First-principles data

Within r2SCAN, TaV4Mn (space group F-43m, cubic) is found to have a formation energy of 0.06 eV atom⁻¹.
ordered In0.2Al0.8P (space group I-4, tetragonal) was studied in HSE06 (remark: without LO-TO splitting), where its highest-frequency Γ mode without LO–TO splitting equals 444 cm-1.
RuRh4 (space group R-3m, rhombohedral) was studied in r2SCAN, where its density ρ equals 12.45 g/cc, its decomposition energy ΔE_d (compound minus competing phases) equals 18 meV per atom, its atomization energy per atom equals 5.60 eV atom⁻¹ and its DOS at E_F equals 1.16 per eV per atom.
CaMgIn2 (space group Pnma, orthorhombic) was studied in r2SCAN, where its bare intraband plasma frequency ħω_p equals 2.99 eV, its unscreened plasma energy (minimum over polarisation directions) equals 2.61 eV, its lowest-energy plasmon equals 11.35 eV, its plasmonic FOM (−Re ε/Im ε) at 633 nm equals 0.29, its solar absorptance of an opaque sample equals 35 % and its fraction of daylight transmitted by a 10-nm-thick film equals 14 %.
orthorhombic Pr2NiO4 (space group Cmce, orthorhombic) was studied in r2SCAN+U (remark: 4f levels left out), where its calculated smallest direct band-gap energy E_g,dir equals 3.14 eV.
Within r2SCAN+rVV10, Sr2MgAs2 (space group Cmc21, orthorhombic) is found to have a formation energy relative to the convex hull of 0.0 meV per atom, an atomization energy per atom of 3.65 eV atom⁻¹ and a density ρ of 4.07 g/cc.
Pt3Pd (space group I4/mmm, tetragonal) (-1.5% equibiaxial strain in (001)) was studied in rMS-RPBEl, where its D(E) averaged from about 0.2 eV below to about 0.2 eV above E_F equals 1.736 states/eV per atom, its mean Fermi speed equals 3.428 10⁵ m/s, its strain energy per atom equals 5.249 meV per atom and its average in-plane stress (σ_xx + σ_yy)/2 (tensile > 0) equals -3.983 GPa.
Within r2SCAN+rVV10, Cs2LiNp3S8 (space group P1, triclinic) is found to have a mean atomic volume of 31.9 A^3/atom.
Within HISS, KMnVF6(11-20) (space group P312, trigonal) (slab thickness = 8.2 Å) is found to have a calculated bandgap energy of 4.54 eV.
Within r2SCAN, YTiCo11 (space group Imm2, orthorhombic) is found to have an Y 4d partial density of states at the Fermi level per eV per Y atom of 0.49, a Ti 3d partial density of states at the Fermi level per eV per Ti atom of 0.84 and a Co 3d partial density of states at the Fermi level per eV per Co atom of 0.63.
Hf2N2Se (space group P63/mmc, hexagonal) (+1.5% equibiaxial strain in (0001), other strain components zero) was studied in PET-OMat-S (machine-learned potential), where its lowest optical-branch frequency at the BZ center (negative for an imaginary mode) equals 49.10 cm-1.
CuNi2Br6 (space group P-1, triclinic) was studied in r2SCAN+U+rVV10, where its formation energy relative to the convex hull equals 16 meV per atom and its density ρ equals 5.08 g/cc.
The yttrium self-interstitial (Y(i)) in yttrium oxyfluoride (YOF) (space group P21/c, monoclinic) was studied in DD-RSH-CAM, where its (-2/-3) charge transition level above the VBM equals 8.27 eV and its (-2/-3) charge transition level below the CBM equals 0.34 eV.
Within r2SCAN+U, lanthanum chromite (LaCrO3) (space group Pm-3m, cubic) is found to have a magnetic moment of 0.00 μB/atom.
Within r2SCAN with HSE06 band edges, oxygen at the arsenic position (OAs) in Ti2Ru3As2 (space group R3m, rhombohedral) (3a (0, 0, 0.25), allowed μ_i giving the lowest defect ΔH_f) (remark: further charges may be stable) is found to have a formation energy E_f of the defect with charge 0 for a Fermi level at the top of the valence band of 4.78 eV, a formation energy E_f of the defect with charge -1 for a Fermi level at the top of the valence band of 4.78 eV and a formation energy E_f of the defect with charge -3 for a Fermi level at the top of the valence band of 5.12 eV.
TlSe-type In0.5Ga0.5Se was studied in PET-OMAD-S (machine-learned potential), where its mean atomic volume equals 24.7 A^3/atom.
CaMg11Pd (space group C2/m, monoclinic) was studied in r2SCAN, where its bare intraband plasma frequency ħω_p equals 5.17 eV, its unscreened plasma energy (minimum over polarisation directions) equals 5.01 eV, its lowest-energy plasmon equals 10.86 eV, its plasmonic FOM (−Re ε/Im ε) at 633 nm equals 1.4, its solar absorptance of an opaque sample equals 19 % and its fraction of daylight transmitted by a 10-nm-thick film equals 27 %.
Within r2SCAN, iron mononitride (FeN) (space group F-43m, cubic) is found to have a magnetic moment of 0.00 μB/atom.
Within PBEsol, ScTiNi4Al2 (space group P4/mmm) is found to have a lowest optical-branch frequency at the BZ center (negative for an imaginary mode) of 115.1 cm-1, a basal-plane ρ_e-ph at 300 K of 26.67 uOhm cm, a phonon contribution to the c-axis resistivity at 300 K of 24.26 uOhm cm, a λ_ep of 0.427 and an average distance an electron travels between collisions at 300 K of 4.469 nm.
Ag5S2F (space group Cm, monoclinic) was studied in r2SCAN, where its shortest Ag–F bond length equals 2.36 Å and its shortest Ag–S bond length equals 2.46 Å.
The zirconium–tantalum complex (ZrHf–TaHf) in hafnium oxide (HfO2) (space group Pca21, orthorhombic) was studied in HSE06 (remark: some electrons of Ta_Hf–Zr_Hf(-5) may be the host's own; Ta_Hf–Zr_Hf(-5) may not be converged; shallow levels aren't counted), where its lowest stable charge state equals -5 e.
Within r2SCAN+rVV10, La5GaBi2 (space group Pbam, orthorhombic) (remark: metallic, and in good metals electrons carry most of the heat) is found to have a bulk/shear modulus ratio of 1.93, a v_l of 3.22 km/s, a speed of sound (transverse waves) of 1.78 km/s, an average elastic wave velocity v_m of 1.99 km/s, a Debye temperature (Θ_D) of 184 K and an amorphous limit of the lattice thermal conductivity of 0.36 W m-1 K-1.
Within r2SCAN, CoPd3 (space group P4/nmm, tetragonal) (same cell size and shape as CoNi3) is found to have a D(E) averaged from about 0.2 eV below to about 0.2 eV above E_F of 0.918 states/eV per atom, an electron spin polarization in an energy window around E_F of -25.70 % and a maximum atom-resolved spin moment of 1.841 μB. Experiment gives unstrained CoPd3 (alloy, Fm-3m) an ordered moment of 2 μB (for Co, neutron diffuse scattering).
Ca3Ta2O8 (space group R-3m, rhombohedral) was studied in PBEsol (remark: without LO-TO splitting), where its highest-frequency Γ mode without LO–TO splitting equals 910 cm-1.
Within PBEsol, LiLaTe2 (space group R-3m, rhombohedral) is found to have a formation energy of -1.34 eV atom⁻¹.
Within r2SCAN, hexagonal Pd2Ge is found to have a dν/dP of the highest-wavenumber mode of 3.1 cm-1/GPa, a mode gamma of the highest-energy phonon of 2.19, a minimum phonon Gruneisen parameter with a low-frequency cutoff of 50 cm-1 of 1.5 and a K of 166 GPa.
SnSi4O9 (space group C2, monoclinic) (external pressure of 1.5 GPa) was studied in HSE06, where its longest O–neighbour distance in the first coordination sphere equals 1.853 Å and its volume strain ε_V equals -1.179 %.
Within r2SCAN, LuZrGe4 (space group Amm2) is found to have an average atomic basin volume of lutetium from Bader analysis of 14.6 Å³, an average atomic basin volume of zirconium from Bader analysis of 14.7 Å³ and an average atomic basin volume of germanium from Bader analysis of 21.3 Å³.
N on O's site in HfAs8O18 (space group C2/c) (site 8f at 0.05 0.46 0.15) was studied in r2SCAN with HSE06 band edges, where its (+1/0) charge transition level above the VBM equals 1.22 eV, its (+1/0) charge transition level below the CBM equals 3.92 eV, its (0/-1) charge transition level above the VBM equals 1.66 eV and its (0/-1) charge transition level below the CBM equals 3.48 eV.
Sr2GaAl2 (space group C2/m, monoclinic) was studied in r2SCAN, where its Sr 4d partial density of states at the Fermi level per eV per Sr atom equals 0.46, its Ga 4s partial density of states at the Fermi level per eV per Ga atom equals 0.006, its Ga 4p partial density of states at the Fermi level per eV per Ga atom equals 0.39 and its Al 3p partial density of states at the Fermi level per eV per Al atom equals 0.48.
Within HSE06 with spin–orbit coupling, electron carriers in Cd4BeTe5 (space group I-4, tetragonal) is found to have a thermopower S with 1e+18 carriers/cm³ at 900 K of -374 μV/K, a thermopower S with 1e+19 carriers/cm³ at 900 K of -190 μV/K and a thermopower S with 1e+20 carriers/cm³ at 900 K of -74 μV/K.
Within r2SCAN+rVV10, Hg3As2Br2 (space group P-1, triclinic) is found to have a principal EFG component V_zz at the As site of -12.4 ×10²¹ V/m², an EFG asymmetry (As) of 0.68, an As NQCC (absolute value) of 93.1 MHz, a highest-frequency As NQR line of 50.0 MHz, a principal EFG component V_zz at the Br site of 29.4 ×10²¹ V/m² and an EFG asymmetry (Br) of 0.09.